Calculated properties

Crystal & Symmetry & System & Theory & Remark & Volume [Å³ per atom] & lab value \\
\hline
triclinic Na6VF12 & P-1 & - & r²SCAN & - & 13.4 & - \\
AuSnAs & C2 & - & r²SCAN+rVV10 & - & 24.4 & - \\
V12Cu3Ni & I4/mmm & - & r²SCAN+rVV10 & - & 12.6 & - \\
monoclinic CaY2Te4 & P2/m & - & r²SCAN+rVV10 & - & 34.2 & - \\
MnCoPtAu & Pmmm & - & r²SCAN & not the ground state & 14.8 & - \\
trigonal NbTiMoS6 & P3m1 & biaxial ε∥ = +2%, (0001) plane & GFN1-xTB (tight binding) & doubtful: it relaxed to a cell whose proportions differ from the given one's by over 8% & 17.2 & - \\
orthorhombic Cl3F & Cmc21 & - & DFT-LDA & - & 20.1 & - \\
rhombohedral Li2CoSn3O8 & R-3m & - & r²SCAN+U & - & 12.0 & - \\
CsKC2N10O4 & P1 & - & GGA-PBEsol & - & 15.5 & - \\
LiNbO3-type zinc metagermanate & R3c & under 1.5 GPa pressure & rigid-ion Morse (force field) & - & 9.4 & - \\
Ni7Ge & Fm-3m & +3.6% biaxial strain in the (001) plane & HSE12 & doubtful & 12.3 & - \\
MgSc2Zr & P4/mmm & - & SOGGA & - & 22.8 & - \\
trigonal Ba2Al3GaO8 & P3 & - & GGA-PBEsol & - & 15.0 & - \\
orthorhombic Sb2Se3 & Pnma & - & r²SCAN+rVV10 & - & 27.8 & volume 27.09 Å³/atom (diffraction) \\
trigonal SnSi5C4Ge2 & P3m1 & - & r²SCAN-L & - & 14.4 & - \\
monoclinic Li4HfIrO6 & C2 & - & r²SCAN & - & 9.5 & - \\